crystal; space group; system; theory; mean atomic volume [A^3/atom]; experiment
elpasolite cesium lithium lanthanum chloride; -; -; r2SCAN+rVV10; 29.9; -
Ta2Ru6AlZn3; I4mm; -; r²SCAN; 14.2; -
CrNiIr2; I4/mmm, tetragonal; -; r²SCAN; 13.0; -
2H-molybdenum(IV) selenide; -; -; r²SCAN; 21.7; -
AgNi3Cu3Al; R3m, rhombohedral; -; EAM (force field); 13.2; -
GaAlN2; P3m1; +1.2% biaxial strain in the (10-10) plane; BEEF-vdW; 11.5; -
Cs2GaAlTe4; C2, monoclinic; -; r2SCAN+rVV10; 39.8; -
L12 PdCu3; -; ε_[110] = -0.75%, uniaxial; EAM (force field); 12.6; unstrained PdCu3 (Pm-3m): volume 12.56 Å³/atom (diffraction)
AuCu3-type YPd3; -; -; PET-OMAD-S (machine-learned potential); 16.7; volume 16.83 Å³/atom (diffraction)
Y3IrO; R-3c, rhombohedral; -; SevenNet-0 (machine-learned potential); 20.5; -
LaIrSn; P-62m; -; r²SCAN; 23.1; -
TiGe; P63/mmc; -; r²SCAN; 17.4; -